Calculated properties

| Compound | Symmetry | Case | Theory | Remark | Result | observed |
|---|---|---|---|---|---|---|
| FeB4/BeTe (001) | - | - | r²SCAN | - | interface energy 1.91 J/m2 | - |
| Cu2ZnGe0.875Sn0.125S4 | I-42m | random alloy | r²SCAN | - | atomic volume 19 A^3/atom | - |
| Ge2La5Si | I4/mcm | - | r²SCAN | - | bulk modulus B 52 GPa | - |
| B19 MoPt | - | uniaxial [001] strain of -0.5% | PET-MAD-S 1.6 (machine-learned potential) | - | strain energy per atom 0.472 meV/atom; uniaxial stress (tension positive) -2.007 GPa | - |
| SrZn2AlSn | I4mm | - | r²SCAN | - | bulk resistivity times mean free path along the axis where the product is largest 32.5 ×10⁻¹⁶ Ω m² | - |
| crystalline HfAlN2 electrode on a-HfO2 | - | - | r²SCAN | a learned potential made the glass | work function of the separated electrode 3.318 eV; work of separation W_sep without relaxation 3.645 J/m2 | - |
| YTaCo2 | P4/mmm | - | r²SCAN | - | main component Vzz of the EFG tensor at Co -1.31 ×10²¹ V/m²; ηQ(Co) 0.00; abs(CQ) for Co 13.3 MHz; max. NQR freq. (Co) 2.86 MHz | - |
| BaGeO6Pt | P312 | - | r²SCAN | - | main component Vzz of the EFG tensor at Ba -13.0 ×10²¹ V/m²; ηQ(Ba) 0.00; abs(CQ) for Ba 74.3 MHz; max. NQR freq. (Ba) 37.2 MHz; main component Vzz of the EFG tensor at Ge 1.72 ×10²¹ V/m²; ηQ(Ge) 0.00 | - |
| SrO–SiO2–Y2O3 glass (55.3 mol% SrO, 38.3 mol% SiO2, 6.4 mol% Y2O3) | - | - | a learned potential | - | ρ 3.944 g cm⁻³; number density 64.522 atoms/nm³; cation coordination number (average) 5.769 | - |
| Br5Te4U (001) | P-1 | Br-terminated, with Br and Br beneath, from the bulk band edges | r2SCAN+rVV10 | - | surface ionization energy 6.1 eV | - |
| PtAu2MoO6 (platinum gold molybdenum oxide) | C2/c | ISPIN = 1 | r²SCAN | - | formation energy per atom -1.0 eV/atom | - |
| Ga5PAs3Sb | R3m | +2.25% uniaxial strain along [11-20] | GFN1-xTB (tight binding) | - | minimum optical phonon frequency ω_min at the Γ point (imaginary modes negative) 25.12 cm⁻¹ | - |
| Zr4CN3 | R-3m | - | GGA-PBEsol | - | density of states N(E) averaged over approximately EF ± 0.2 eV 0.299 states/eV per atom | - |
| Na (110) on ReB2 (10−10) | - | - | r2SCAN+rVV10 | - | work of separation (WoS) 1.78 J/m2; work of adhesion (lesser of the work of separation and twice the metal surface energy) 0.53 J/m2; contact angle (CA) 0 degrees; vertical distance across the interface 2.33 Å | - |
| AcVAsO6 | P312 | - | r2SCAN+U shifted to the HSE06 gap | - | energy at which direct absorption first reaches 1 per micrometre 3.25 eV; theoretical E_onset − Eg 0.17 eV; energy at which direct absorption first reaches 10 per micrometre 4.85 eV; 589 nm absorption coefficient due to k-conserving transitions 0.00 per μm; ideal solar cell efficiency for a 0.5 μm thick absorber with direct absorption only 1.8 % | - |
| scheelite calcium tungsten oxide | - | - | r²SCAN | - | bulk modulus B 84 GPa | bulk modulus 74 GPa (scheelite, powder, ADXRD in diamond-anvil cell) |
| PZT 60/40 | R3m | - | r²SCAN | - | Ti–O nearest-neighbor distance 1.87 Å; Zr–O nearest-neighbor distance 2.00 Å; Pb–O nearest-neighbor distance 2.40 Å | - |
| potassium peroxide | Cmce | uniaxial [100] strain of +1.5% | HSE06+BSE | - | exciton binding energy (lowest direct state) 2.567 eV; lowest dipole-allowed exciton energy 3.130 eV | - |
| intermetallic Pt3In2 | P6_3/mmc | - | the RPA on formation and cohesion (on r2SCAN's orbitals) | from fcc In | ΔEf^RPA -0.553 eV/atom | - |
| intermetallic CaAg | Cmcm | - | r²SCAN | - | mean Bader charge on calcium atoms 1.35 e; mean Bader charge on silver atoms -1.35 e | - |
| C20H22N2NiO10S2 | P-1 | - | r2SCAN+rVV10 | - | distance to the convex hull 185 meV/atom; cohesive energy Ec 4.90 eV/atom; mass density 1.73 g cm⁻³ | - |
| BaMnO2Se | Cmcm | - | r²SCAN | - | Mn–O nearest-neighbor distance 1.87 Å; Mn–Se nearest-neighbor distance 2.38 Å; Ba–O nearest-neighbor distance 2.80 Å | - |
| MgMn5FeO12 (magnesium manganese iron oxide) | P1 | - | r2SCAN+U+rVV10 | - | bulk modulus B 89 GPa | - |
| Ga2AlAsTe3 | Cm | - | r2SCAN+rVV10 | - | mass density 5.21 g cm⁻³; formation energy with respect to competing phases 23 meV/atom; cohesive energy Ec 3.34 eV/atom | - |
| Te59Se36Ge5 glass | - | - | r2SCAN+rVV10 | a learned potential made the glass | ρ 5.233 g cm⁻³; ⟨CN⟩ 2.28; average bond length d_avg 2.651 Å; energy of formation ΔEf 0.0648 eV/atom | - |
| CdZnSSe | Pmn21 | - | r²SCAN | - | one-third of the trace of the high-frequency dielectric tensor 5.874; zero-frequency electronic refractive index (directional average) 2.424 | - |
| intermetallic Sc2Zr3Zn2 | R3m | - | r²SCAN | - | lightness in the CIE L*a*b* color space 82; CIELAB a* -3; color parameter b* 3; CIELAB chroma C* 5 | - |
| La2ZnTi2O8 (lanthanum zinc titanium oxide) | P-4m2 | temperature: 600 K | r²SCAN | - | third-order anharmonic force in classically sampled thermal configurations as a percent of the harmonic force 21; four-phonon percentage of the total scattering rate of heat-carrying phonons 12; percentage of lattice thermal conductivity from wave-like tunnelling 21 | - |
| Cl2Hg2P | C2/m | - | r2SCAN and r2SCAN+rVV10 | - | high-frequency relative permittivity 6.32; ionic dielectric constant ε_ion 16.5; RI 2.51; n_max − n_min 0.137; normal-incidence reflectance below the band gap 0.186; electronic polarizability 18.0 Å³ per formula unit | - |
| NaLi3Si6 | Pnma | at 600 K | r²SCAN | - | third-order anharmonic force in classically sampled thermal configurations as a percent of the harmonic force 29; four-phonon percentage of the total scattering rate of heat-carrying phonons 16; percentage of lattice thermal conductivity from wave-like tunnelling 30 | - |
| AgAsO4Pb | P-1 | - | r²SCAN | - | density of states effective mass for electrons 1.1 mₑ; electron effective density of states (Nc) at 300 K 2.9e+19 per cm³; energy distance from the lowest conduction band to the next 0.53 eV; hole eff. mass 3.0 mₑ; hole DOS effective mass 4.5 mₑ; Nv at 300 K 2.4e+20 per cm³ | - |
| potassium tetrachromate | Pc | - | r2SCAN+U | - | net spin moment 0.0 Bohr magnetons per atom | - |